Experiment gives La3PbI3 (I4132, Z = 8, 293 K, diffraction) a conventional cell volume of 2103 Å³.
Experiment gives NaBrO3 (P213, 20 atoms per cell, single crystal, 298.2 K, X-ray diffraction) a conventional cell volume of 301.7 Å³.
Experiments find that Tl2Cd2S3O12 (P213, 76 atoms per cell, 295 K, diffraction) has a conventional cell volume of 1132 Å³.
Experiment gives MoB2 (AlB2 type, P6/mmm, Z = 1, high-temperature form) a conventional cell volume of 25.08 Å³.
Experiment gives Cu7PSe6 (Pna21, 56 atoms per cell, diffraction) a conventional cell volume of 1029 Å³.
Experiments find that CsPbCl3 (cubic, Pm-3m, 5 atoms per cell) has a conventional cell volume of 176.1 Å³.
Experiment gives DyNiSn (Pnma, 12 atoms per cell, polycrystal, powder XRD) a conventional cell volume of 241.6 Å³.
Experiment gives Be3Al2(SiO3)6 (beryl, P6/mcc, Z = 2, X-ray diffraction) a conventional cell volume of 675.6 Å³.
Experiment gives YRh3B (Pm-3m, 5 atoms per cell, powder) a conventional cell volume of 72.38 Å³.
Experiments find that RbCaF3 (Pm-3m, Z = 1) has a conventional cell volume of 88.42 Å³.
Experiments find that InSe (γ-3R, R3m, hexagonal axes, 12 atoms per cell, single crystal) has a conventional cell volume of 345.7 Å³.
Experiments find that HgS (P3221, 6 atoms per cell) has a conventional cell volume of 141.3 Å³.